Crystal & Symmetry & Case & Theory & Remark & Result & experiment \\
\hline
cubic Sc$_4$SeN$_3$ & Pm$\bar{3}$m, no. 221 & - & PET-OMAD-S (machine-learned potential) & doubtful: the cell and its end members may not have kept one structure & formation energy referenced to the Fm$\bar{3}$m phases of ScSe and ScN 437.6 meV per atom & - \\
tetragonal ScB$_4$ & P4/mbm, no. 127 & - & r2SCAN meta-GGA & - & density ρ 3.12 g/cm3; energy above the convex hull of competing phases 24 meV per atom; cohesive energy of the solid 6.29 eV per atom; electronic DOS g(E$_F$) 0.11 per eV per atom & - \\
A-type Lu$_2$O$_3$ & - & - & DFT (PBE) & - & VRH shear modulus G 43.64 GPa; Hill-averaged Young's modulus 119.7 GPa; elastic constant C$_{11}$ 267.5 GPa; elastic constant C$_{12}$ 150.8 GPa; elastic constant C$_{13}$ 102.3 GPa & Lu2O3 (Ia-3): Young's modulus = 204 GPa (powder, sonic resonance); Lu2O3 (Mn2O3 type, Ia-3): shear modulus = 69.31 GPa (polycrystal, 293 K, 96% dense, resonance) \\
scheelite-type NaLaMo$_2$O$_8$ & I$\bar{4}$, no. 82 & - & r2SCAN meta-GGA & - & magnetic moment per atom 0.00 μB per atom & - \\
BaRh3Pb2 & P6/mmm & - & r2SCAN meta-GGA & - & average volume per atom 22.2 Å3/atom & - \\
KHg2-type SrAl$_2$ & - & pH: 7 & a Pourbaix diagram (r2SCAN, with tabulated energies of ions and oxides) & - & aqueous decomposition free energy ΔG$_{pbx}$ at 0 V and pH 7 4.53 eV per atom; dissolved plus gaseous atom fraction on an O- and H-free basis (pH = 7, E = 0 V) 33 % & - \\
Cu$_2$BiYS$_4$ & P3m1, No. 156 & - & PBEsol, of the electrons alone & - & refr. index 3.714; birefringence 0.509 & - \\
ScAlTe & P4/nmm & - & r2SCAN+rVV10 & - & flat-surface absorptance averaged over the solar spectrum 48 %; −Re(ε)/Im(ε) at a wavelength of 800 nm 0.00 & - \\
orthorhombic TaPtSi & Pnma, no. 62 & - & r2SCAN meta-GGA & - & E$_{form}$ -0.76 eV per atom & - \\
tetragonal TiMo$_2$ & I4/mmm, no. 139 & - & EAM (force field) & - & elastic constant C$_{44}$ 103.5 GPa; Poisson's ratio (Hill) 0.294; longitudinal sound speed in the polycrystalline material 6.320 km s⁻¹; isotropic aggregate V$_S$ 3.413 km s⁻¹; Debye temperature derived from elastic moduli 449.3 K & - \\
vacancy-ordered double perovskite Cs2SnCl6 & Fm-3m & +1% biaxial strain in the (001) plane, other dimensions held & r2SCAN meta-GGA & doubtful & directional harmonic mean hole mass ⟨1/m$_h$*⟩⁻¹ 1.974 m₀ & - \\
B2 PdCu & Pm$\bar{3}$m, no. 221 & -1% uniaxial strain along [110] & r2SCAN meta-GGA & - & mean carrier speed at the Fermi energy 4.212 10⁵ m/s; ħω_p (directional average) 5.980 eV; orientation-averaged ρλ product 9.967 10⁻¹⁶ Ω m²; strain energy 0.536 meV per atom; σ (uniaxial, tension positive) -1.239 GPa & - \\
Ca3Cu4 & R-3m & - & r2SCAN meta-GGA & - & calculated bandgap 0.00 eV & - \\
AlBN2 & R3m & - & DFT (PBEsol) & - & lattice constant a 2.847 Å; length of lattice vector c 14.02 Å; density ρ 3.330 g/cm3; average nearest-neighbor distance 1.642 Å; smallest first-neighbour distance of boron 1.518 Å; first-shell B bond distance (max.) 1.518 Å & - \\
cristobalite-type BAsO$_4$ & - & +0.5% biaxial strain in the (001) plane & r2SCAN meta-GGA & - & (001) out-of-plane strain -0.409 % & - \\
L12 YAl$_3$ & Pm$\bar{3}$m, no. 221 & - & r2SCAN meta-GGA & - & E$_{form}$ -0.44 eV per atom & YAl3 (P63/mmc): formation enthalpy = -185.6 kJ/mol (Calvet calorimetry) \\